Compound & Space group & Case & Method & Volume [Å3/atom] & measured \\
\hline
trigonal HgCd$_{2}$S$_{3}$ & P3m1 & - & r²SCAN+rVV10 & 26 & - \\
delafossite AgInO$_{2}$ & R-3m & under an applied pressure of 16 GPa & PET-OMat-S+D3(BJ) (machine-learned potential) & 13 & AgInO2 (R-3m) at ambient pressure: volume = 14.63 Å³/atom (diffraction) \\
monoclinic Cs$_{2}$CrMoS$_{4}$ & C2 & - & DFT-r2SCAN & 31 & - \\
hcp Y & - & (11-20)-plane biaxial strain: +0.75% & MEAM (force field) & 33 & unstrained Y (P63/mmc): volume = 33.01 Å³/atom (diffraction) \\
tetragonal HfAl$_{2}$Ge & I4/mmm & - & DFT-PBE & 17 & - \\
tetragonal Mn$_{2}$Ni$_{2}$BiAs & I-42d & - & DFT-r2SCAN & 17 & - \\
CsAu3S2 & Cmcm & - & r²SCAN+rVV10 & 28 & CsAu3S2 (P-3m1): volume = 28.11 Å³/atom (diffraction) \\
tetragonal ScAlN$_{2}$ & P4/nmm & - & DFT-PBEsol & 10 & - \\
rock-salt LiF & - & +3% [001] uniaxial strain & DFT-r2SCAN & 8 & unstrained LiF (Fm-3m): volume = 8.17 Å³/atom (diffraction) \\
cubic AgIr$_{3}$ & Pm-3m & - & PET-OMAD-S (machine-learned potential) & 15 & - \\
tetragonal InSn$_{2}$ICl$_{4}$ & I4/mcm & - & DFT-r2SCAN & 34 & - \\
Hf6IrAl2 & P-62m & - & DFT-r2SCAN & 20 & - \\
Mn2Rh4PtAlB2 & P2/m & - & DFT-r2SCAN & 13 & - \\
orthorhombic BiVO$_{4}$ & Cmcm & - & DFT-PBE & 17 & BiVO4 (Pbcn): volume = 13.46 Å³/atom (diffraction) \\
Dion–Jacobson RbSr$_{2}$Nb$_{3}$O$_{10}$ & - & - & DFT-PBE & 15 & volume = 14.48 Å³/atom (diffraction) \\
orthorhombic K$_{2}$TiP$_{2}$ & Ibam & - & r²SCAN+rVV10 & 29 & - \\
wurtzite BN & - & - & DFT (LDA) & 6 & BN (F-43m): volume = 5.91 Å³/atom (diffraction) \\
tetragonal Nb$_{3}$Mn$_{3}$C & I4$_{1}$md & - & DFT-r2SCAN & 14 & - \\
MgIn2Si2O8 & P21/c & - & DFT-r2SCAN & 12 & - \\
monoclinic ZnSe$_{6}$ & C2 & - & r²SCAN+rVV10 & 24 & - \\
tetragonal Li$_{2}$TlPS$_{4}$ & I-42m & - & r²SCAN+rVV10 & 21 & - \\
orthorhombic Ca$_{2}$ErGa$_{3}$ & Cmcm & - & DFT-r2SCAN & 25 & - \\
hexagonal TlYSe$_{2}$ & P6$_{3}$/mmc & - & r²SCAN+rVV10 & 29 & - \\
orthorhombic Cs$_{2}$PtS$_{2}$ & Immm & - & DFT-r2SCAN & 29 & - \\
LaZn5 & P6/mmm & - & DFT-r2SCAN & 18 & volume = 18.36 Å³/atom (296 K, diffraction) \\
tetragonal Na$_{2}$CaBiH & P4/mmm & - & DFT-HSE06 & 23 & - \\
tetragonal LiLaRhO$_{4}$ & I4/mcm & - & DFT-r2SCAN & 13 & - \\
orthorhombic BaZnOS & Cmcm & - & HSEsol & 19 & volume = 19.47 Å³/atom (240 K, diffraction) \\
monoclinic Cs$_{2}$GeSi & C2/c & - & DFT-r2SCAN & 40 & - \\
tetragonal RbGaSb$_{2}$ & P4$_{2}$/ncm & - & r²SCAN+rVV10 & 35 & - \\
monoclinic Cs$_{3}$NiCl$_{5}$ & C2/m & - & r²SCAN+U & 34 & - \\
monoclinic Rb$_{2}$Cr$_{2}$O$_{7}$ & C2/c & - & r²SCAN+rVV10 & 17 & volume = 17.69 Å³/atom (diffraction) \\